DFT (LDA) predicts that TiNiGe [P-62m, #189] has a density of electronic states g(E) within roughly 0.2 eV on either side of the Fermi level of 0.687 states/eV per atom.
hybrid DFT (HSE06) predicts that the (100) facet of ScZn2Ga2 [I4/mmm, #139] (film thickness 7.8 Å) (remark: doubtful) has a density of electronic states g(E) within roughly 0.2 eV on either side of the Fermi level of 0.407 states/eV per atom.
DFT-PBEsol gives Au2CuGa4 [C2/m, #12] (at 1 gigapascals) a density of electronic states g(E) within roughly 0.2 eV on either side of the Fermi level of 0.322 states/eV per atom.
DFT-PBEsol predicts that dicobalt boride [I4/mcm, #140] (-0.5% strain applied along the [110] axis) has a density of electronic states g(E) within roughly 0.2 eV on either side of the Fermi level of 1.034 states/eV per atom, a degree of spin polarisation around E_F of -48.99 %, a maximum local spin moment of 0.960 μ_B, a strain-induced change in total energy of 0.170 meV/atom and a σ (uniaxial, tension positive) of -1.593 GPa. In experiments on unstrained Co2B (I4/mcm), the ordered moment is 0.764 μB (for Co, saturation magnetization).
rev-vdW-DF2 predicts that Zr3TiP2Te4 [Pm] (on the lattice of Zr3TiP2Se4) has a density of electronic states g(E) within roughly 0.2 eV on either side of the Fermi level of 0.439 states/eV per atom.
HSE03 gives InGa3BAs5 [R3m, #160] (at 8 gigapascals) a density of electronic states g(E) within roughly 0.2 eV on either side of the Fermi level of 0.021 states/eV per atom.
DFT (LDA) gives BaLaNi2Sb2 [P-3m1] a density of electronic states g(E) within roughly 0.2 eV on either side of the Fermi level of 0.655 states/eV per atom.
OFR2 gives YTiO [P4/nmm, #129] (lattice parameters set to ScTiO values) a density of electronic states g(E) within roughly 0.2 eV on either side of the Fermi level of 0.780 states/eV per atom.